DFT results

## B2 RuSi
DFT-PBEsol results
mean linear thermal expansion coefficient at 300 K: 7.786 10⁻⁶/K
mean Grüneisen parameter at 300 K: 2.185
heat capacity at constant pressure at 300 K: 44.72 J/(mol K)
entropy at 298.15 K: 46.50 J/(mol K)

## ordered Zn0.75Cd0.25Te in P-43m
DFT-PBEsol results
mean linear thermal expansion coefficient at 300 K: 7.473 10⁻⁶/K
mean Grüneisen parameter at 300 K: 0.791
heat capacity at constant pressure at 300 K: 48.52 J/(mol K)
entropy at 298.15 K: 85.26 J/(mol K)

## half-Heusler ZnLiN
PET-OMAD-S (machine-learned potential) results
mean linear thermal expansion coefficient at 300 K: 13.65 10⁻⁶/K
mean Grüneisen parameter at 300 K: 1.512
heat capacity at constant pressure at 300 K: 58.41 J/(mol K)
entropy at 298.15 K: 53.52 J/(mol K)

## MoTa in Pm-3m
DFT-PBEsol results
mean linear thermal expansion coefficient at 300 K: 5.593 10⁻⁶/K
mean Grüneisen parameter at 300 K: 1.714
heat capacity at constant pressure at 300 K: 48.26 J/(mol K)
entropy at 298.15 K: 64.24 J/(mol K)

## wurtzite AlN in P63mc
PET-OMAD-S (machine-learned potential) results
mean linear thermal expansion coefficient at 300 K: 3.341 10⁻⁶/K
mean Grüneisen parameter at 300 K: 0.795
heat capacity at constant pressure at 300 K: 30.80 J/(mol K)
entropy at 298.15 K: 21.14 J/(mol K)
expt.: linear thermal expansion coefficient = 4.2 10⁻⁶/K (293 to 473 K), heat capacity = 30.1 J/(mol K) (298 K), standard entropy = 5 cal/(mol K) (298 K)

## antifluorite Rb2Te in Fm-3m
PET-OMAD-S (machine-learned potential) results
mean linear thermal expansion coefficient at 300 K: 35.56 10⁻⁶/K
mean Grüneisen parameter at 300 K: 1.571
heat capacity at constant pressure at 300 K: 77.91 J/(mol K)
entropy at 298.15 K: 166.65 J/(mol K)

## rock-salt YSe in Fm-3m
PET-OMAD-S (machine-learned potential) results
mean linear thermal expansion coefficient at 300 K: 9.133 10⁻⁶/K
mean Grüneisen parameter at 300 K: 1.226
heat capacity at constant pressure at 300 K: 48.22 J/(mol K)
entropy at 298.15 K: 73.90 J/(mol K)

## CaCd2P2 in C2/m
DFT-PBEsol results
mean linear thermal expansion coefficient at 300 K: 13.93 10⁻⁶/K
mean Grüneisen parameter at 300 K: 1.471
heat capacity at constant pressure at 300 K: 119.00 J/(mol K)
entropy at 298.15 K: 173.45 J/(mol K)

## Sc4AsP3 in Pm-3m
PET-OMAD-S (machine-learned potential) results
mean linear thermal expansion coefficient at 300 K: 12.30 10⁻⁶/K
mean Grüneisen parameter at 300 K: 1.619
heat capacity at constant pressure at 300 K: 182.32 J/(mol K)
entropy at 298.15 K: 200.96 J/(mol K)

## rock salt HfN in Fm-3m
PET-OMAD-S (machine-learned potential) results
mean linear thermal expansion coefficient at 300 K: 5.371 10⁻⁶/K
mean Grüneisen parameter at 300 K: 1.488
heat capacity at constant pressure at 300 K: 39.38 J/(mol K)
entropy at 298.15 K: 44.46 J/(mol K)
expt.: linear thermal expansion coefficient = 6.9 10⁻⁶/K (293 to 1373 K, porosity 3.1%), heat capacity = 39.4 J/(mol K) (298.15 K), standard entropy = 45.66 J/(mol K) (298 K)

## Cd2TeS in Cm
PET-OMAD-S (machine-learned potential) results
mean linear thermal expansion coefficient at 300 K: 4.611 10⁻⁶/K
mean Grüneisen parameter at 300 K: 0.487
heat capacity at constant pressure at 300 K: 95.60 J/(mol K)
entropy at 298.15 K: 170.56 J/(mol K)

## ordered Ba0.25Sr0.75Te in Pm-3m
PET-OMAD-S (machine-learned potential) results
mean linear thermal expansion coefficient at 300 K: 19.05 10⁻⁶/K
mean Grüneisen parameter at 300 K: 1.784
heat capacity at constant pressure at 300 K: 50.54 J/(mol K)
entropy at 298.15 K: 95.14 J/(mol K)

## rock-salt SrS in Fm-3m
DFT (LDA) results
mean linear thermal expansion coefficient at 300 K: 12.26 10⁻⁶/K
mean Grüneisen parameter at 300 K: 1.422
heat capacity at constant pressure at 300 K: 47.82 J/(mol K)
entropy at 298.15 K: 66.24 J/(mol K)
expt.: linear thermal expansion coefficient = 14 10⁻⁶/K (rock salt, 298 K), heat capacity = 48.7 J/(mol K) (298.15 K, evaluated compilation), standard entropy = 68.2 J/(mol K) (298.15 K, evaluated compilation)

## CuAu-ordered InGaSb2 in P-4m2
PET-OMAD-S (machine-learned potential) results
mean linear thermal expansion coefficient at 300 K: 3.221 10⁻⁶/K
mean Grüneisen parameter at 300 K: 0.332
heat capacity at constant pressure at 300 K: 96.20 J/(mol K)
entropy at 298.15 K: 167.36 J/(mol K)

## B1 RbF, at 3 GPa
DFT-PBE results
mean linear thermal expansion coefficient at 300 K: 22.02 10⁻⁶/K
mean Grüneisen parameter at 300 K: 1.410
heat capacity at constant pressure at 300 K: 49.06 J/(mol K)
entropy at 298.15 K: 76.36 J/(mol K)
expt.: RbF (Fm-3m) at ambient pressure: heat capacity = 12.6 cal/(mol K) (298 K), standard entropy = 72.8 J/(mol K) (298.15 K); RbF (NaCl structure, Fm-3m) at ambient pressure: linear thermal expansion coefficient = 34 10⁻⁶/K (298 K, dilatometer), Grüneisen parameter = 1.37 (298 K, thermal expansion data)

## zinc blende BP in F-43m, at 10 GPa
PET-OMAD-S (machine-learned potential) results
mean linear thermal expansion coefficient at 300 K: 2.239 10⁻⁶/K
mean Grüneisen parameter at 300 K: 0.608
heat capacity at constant pressure at 300 K: 28.80 J/(mol K)
entropy at 298.15 K: 20.52 J/(mol K)
expt.: BP (F-43m) at ambient pressure: linear thermal expansion coefficient = 2.94 10⁻⁶/K (300 K, handbook value), standard entropy = 27 J/(mol K); BP (zincblende, F-43m) at ambient pressure: heat capacity = 30.25 J/(mol K) (298.15 K)

## rock salt LaP in Fm-3m, at 4 GPa
DFT-PBEsol results
mean linear thermal expansion coefficient at 300 K: 6.904 10⁻⁶/K
mean Grüneisen parameter at 300 K: 1.261
heat capacity at constant pressure at 300 K: 47.26 J/(mol K)
entropy at 298.15 K: 64.22 J/(mol K)
expt.: LaP (Fm-3m) at ambient pressure: heat capacity = 44.36 J/(mol K) (single crystal, 300 K, relaxation calorimetry)

## ordered LiAl0.5Ga0.5Te2 in I-4
PET-OMAD-S (machine-learned potential) results
mean linear thermal expansion coefficient at 300 K: 14.01 10⁻⁶/K
mean Grüneisen parameter at 300 K: 0.914
heat capacity at constant pressure at 300 K: 93.00 J/(mol K)
entropy at 298.15 K: 148.88 J/(mol K)

## L12 Cu3Pd in Pm-3m
PET-OMAD-S (machine-learned potential) results
mean linear thermal expansion coefficient at 300 K: 13.90 10⁻⁶/K
mean Grüneisen parameter at 300 K: 2.140
heat capacity at constant pressure at 300 K: 97.04 J/(mol K)
entropy at 298.15 K: 133.28 J/(mol K)

## ordered Ta0.5Nb0.5 in Pm-3m
DFT-PBEsol results
mean linear thermal expansion coefficient at 300 K: 6.979 10⁻⁶/K
mean Grüneisen parameter at 300 K: 1.737
heat capacity at constant pressure at 300 K: 25.23 J/(mol K)
entropy at 298.15 K: 38.35 J/(mol K)

## ordered KMgSb0.5P0.5 in Imma
PET-OMAD-S (machine-learned potential) results
mean linear thermal expansion coefficient at 300 K: 23.77 10⁻⁶/K
mean Grüneisen parameter at 300 K: 1.219
heat capacity at constant pressure at 300 K: 72.51 J/(mol K)
entropy at 298.15 K: 108.24 J/(mol K)

## Hf in Fm-3m
PET-OMAD-S (machine-learned potential) results
mean linear thermal expansion coefficient at 300 K: 2.324 10⁻⁶/K
mean Grüneisen parameter at 300 K: 0.406
heat capacity at constant pressure at 300 K: 24.67 J/(mol K)
entropy at 298.15 K: 51.16 J/(mol K)
expt.: Hf (P63/mmc): Grüneisen parameter = 0.98, standard entropy = 44 J/(mol K) (298 K); Hf (hcp, P63/mmc): linear thermal expansion coefficient = 5.9 10⁻⁶/K (273 to 1273 K), heat capacity = 25.74 J/(mol K) (298.15 K)

## CsCl-type CdSc
PET-OMAD-S (machine-learned potential) results
mean linear thermal expansion coefficient at 300 K: 13.97 10⁻⁶/K
mean Grüneisen parameter at 300 K: 1.549
heat capacity at constant pressure at 300 K: 49.00 J/(mol K)
entropy at 298.15 K: 79.50 J/(mol K)

## cubic NbC, at 5 GPa
PET-OMAD-S (machine-learned potential) results
mean linear thermal expansion coefficient at 300 K: 9.055 10⁻⁶/K
mean Grüneisen parameter at 300 K: 2.756
heat capacity at constant pressure at 300 K: 38.12 J/(mol K)
entropy at 298.15 K: 39.60 J/(mol K)
expt.: NbC (Fm-3m) at ambient pressure: heat capacity = 36.23 J/(mol K) (single crystal, 298 K), standard entropy = 35.1 J/(mol K) (298 K); NbC (face-centred cubic, Fm-3m) at ambient pressure: linear thermal expansion coefficient = 6.84 10⁻⁶/K